Computed values

- WMoS4 (P-6m2): HSE06+D3 calculated smallest direct band-gap energy E_g,dir 2.07 eV, calculated band-gap energy (incl. SOC) 1.19 eV, calculated density 6.76 g/cm3, formation energy ΔE_cp relative to the most competing phases 0 meV per atom [experimental value: WMoS4 (alloy, P63/mmc): smallest direct gap = 1.92 eV (80 K, reflectance), band gap = 1.4 eV (photoluminescence at ambient conditions)]
- dolomite-type BaSn(BO3)2: HSE06 calculated smallest direct band-gap energy E_g,dir 6.00 eV, calculated band-gap energy (incl. SOC) 5.72 eV, calculated smallest direct gap including spin–orbit coupling (SOC) 6.00 eV
- La2CrO6 (C2/c): GW (G0W0 from r²SCAN) calculated smallest direct band-gap energy E_g,dir 3.92 eV, Z_VBM 0.75, quasi-particle pole strength at the conduction band bottom 0.73, calculated band-gap energy (incl. SOC) 3.91 eV, calculated smallest direct gap including spin–orbit coupling (SOC) 3.91 eV [experimental value: band gap = 2.39 eV (powder, diffuse reflectance absorption edge)]
- TiNbO4(OH) (Pnma): HSE06 calculated smallest direct band-gap energy E_g,dir 4.82 eV, calculated band-gap energy (incl. SOC) 4.64 eV
- PbGa2O4 (Ama2): HSE06 calculated smallest direct band-gap energy E_g,dir 4.86 eV, calculated band-gap energy (incl. SOC) 4.56 eV, calculated density 6.33 g/cm3, formation energy ΔE_cp relative to the most competing phases -18 meV per atom
- AgPbBiF6 (P-31c): HSE06 calculated smallest direct band-gap energy E_g,dir 5.04 eV, calculated band-gap energy (incl. SOC) 4.00 eV, calculated smallest direct gap including spin–orbit coupling (SOC) 4.06 eV
- BeI2 (I41/acd): B3LYP (remark: it relaxed far from the starting structure) calculated smallest direct band-gap energy E_g,dir 5.64 eV
- Ba6PdSe5 (C2/m): HSE06 calculated smallest direct band-gap energy E_g,dir 2.23 eV, calculated band-gap energy (incl. SOC) 2.12 eV
- PtAs2 (Pa-3), on the r2SCAN structure: B3LYP calculated smallest direct band-gap energy E_g,dir 1.61 eV
- Al2VO5 (Cmcm): HSE06 calculated smallest direct band-gap energy E_g,dir 2.26 eV
- Pt8Ir2Te3Se17 (Pm): HSE06 calculated smallest direct band-gap energy E_g,dir 0.86 eV
- HgZn2Sb3 (P2_1/c): HSE06 calculated smallest direct band-gap energy E_g,dir 0.27 eV